HISS run on Sn2SiS2Se4 [#156], at 3 gigapascals finished: theoretical smallest direct gap = 1.708 eV
DD-PBE0 run on Li2PbGeSe4 [I-42m] finished: theoretical smallest direct gap = 2.202 eV
HSE06 hybrid DFT run on CsLiGeF6 [#149] finished: theoretical smallest direct gap = 8.523 eV, hole mass (harmonic mean over directions) = 2.815 m_e
r²SCAN50 run on dibarium silicate (Ba2SiO4) [#11] finished: theoretical smallest direct gap = 9.173 eV
HSE06 hybrid DFT run on Cs2TiClBr5 [#107], using the Cs2HfClBr5 cell parameters finished: theoretical smallest direct gap = 2.877 eV
HSE06 hybrid DFT run on In2AlP2As [#156], (0001) biaxial strain, ε∥ = +1.6%, ε⊥ = 0 finished: theoretical smallest direct gap = 1.272 eV, hole mass (harmonic mean over directions) = 0.215 m_e, energy relative to the unstrained cell = 6.358 meV/atom, mean in-plane stress, positive in tension = 2.548 GPa
r2SCAN meta-GGA run on Sr2GeSe4 [#40], -2.25% (001) biaxial strain finished: theoretical smallest direct gap = 2.041 eV [experiment: unstrained Sr2GeSe4 (Ama2): band gap = 2.0 eV (optical)]
HSE06 hybrid DFT run on NaRhSSe [#160] finished: theoretical smallest direct gap = 1.975 eV
HSE06 hybrid DFT run on InB2N3 [#156] finished: theoretical smallest direct gap = 1.070 eV, hole mass (harmonic mean over directions) = 1.068 m_e
evGW0@r²SCAN run on LiNbRuSi [#216] finished: theoretical smallest direct gap = 1.818 eV
DFT-LDA run on KAg2YCl6 [R-3], on the lattice of KAg2BiCl6 finished: theoretical smallest direct gap = 2.816 eV
GW (G0W0@r²SCAN) run on Rb4HfSe4 [I-42m], on the lattice of Rb4HfS4 finished: theoretical smallest direct gap = 4.184 eV
HISS run on 1T-titanium(IV) sulfide, +1.12% [11-20]/[1-100] shear strain finished: theoretical smallest direct gap = 1.485 eV
DFT-LDA run on Ba2HFI2 [#115], uniaxial strain ε = +1.6% along [110] finished: theoretical smallest direct gap = 3.386 eV
HSE06+D3 run on NbSeBr2 [C2] finished: theoretical smallest direct gap = 1.708 eV
HSE03 run on geikielite (magnesium metatitanate) finished: theoretical smallest direct gap = 5.075 eV [experiment: band gap = 3.7 eV (298 K)]
HISS run on YGe2NbO6 [#38], (010) surface plane, 12.4-Å-thick slab finished: theoretical smallest direct gap = 4.347 eV
GW (G0W0@r²SCAN) run on ScZn3InO6 [#160], at 8 gigapascals finished: theoretical smallest direct gap = 3.281 eV
PBEsol+SOC run on Sr4GeS5 [#79], at 4 gigapascals finished: theoretical smallest direct gap = 2.421 eV
HSE06 hybrid DFT run on InGaAlAs3 [C2221] finished: theoretical smallest direct gap = 1.385 eV, hole mass (harmonic mean over directions) = 0.167 m_e
vdW-DF-cx run on ferroelectric lithium metatantalate [#161], +1.5% (0001) biaxial strain finished: theoretical smallest direct gap = 3.636 eV [experiment: unstrained LiTaO3 (R3c): smallest direct gap = 4.9 eV (298 K)]
HSE06 hybrid DFT run on LaNbO4 [I41/a], +1.6% biaxial strain in the (001) plane finished: theoretical smallest direct gap = 5.856 eV, energy relative to the unstrained cell = 5.372 meV/atom, mean in-plane stress, positive in tension = 3.705 GPa [experiment: LaNbO4 (C2/c): optical gap = 4.35 eV (from a fit that allows for excitons, at an unstated temperature, by diffuse reflectance, on a powder)]
HSE06 hybrid DFT run on CsGeSe3 [#2], using the CsSnSe3 cell parameters finished: theoretical smallest direct gap = 1.998 eV
DD-r²SCANH run on silver(I) phosphate (Ag3PO4) [#121] finished: theoretical smallest direct gap = 3.399 eV
HSE06+D3 run on xenon(II) fluoride (XeF2) [#139], uniaxial strain ε = +1.5% along [001] finished: theoretical smallest direct gap = 4.818 eV, hole mass (harmonic mean over directions) = 1.819 m_e
r2SCAN meta-GGA run on Sr4Bi2O [I4/mmm] finished: theoretical smallest direct gap = 1.418 eV
r2SCAN meta-GGA run on BaTiNb2O8 [#164], uniaxial strain ε = -3% along [11-20] finished: theoretical smallest direct gap = 3.347 eV
DD-RSH-CAM run on orthorhombic indium orthovanadate finished: theoretical smallest direct gap = 6.406 eV
HSE06 hybrid DFT run on α-PbO2-type stannic oxide finished: theoretical smallest direct gap = 3.084 eV, median energy of the optical transitions = 10.86 eV [experiment: SnO2 (Pbcn): band gap = 3.74 eV (film, optical transmission)]
DSH run on RbCdIrH6 [F-43m] finished: theoretical smallest direct gap = 4.792 eV
PBEsol0 run on tin tetrafluoride (SnF4) [#217], at 6 gigapascals finished: theoretical smallest direct gap = 4.380 eV
rev-vdW-DF2 run on SnH3Br [Pmn21] finished: theoretical smallest direct gap = 3.495 eV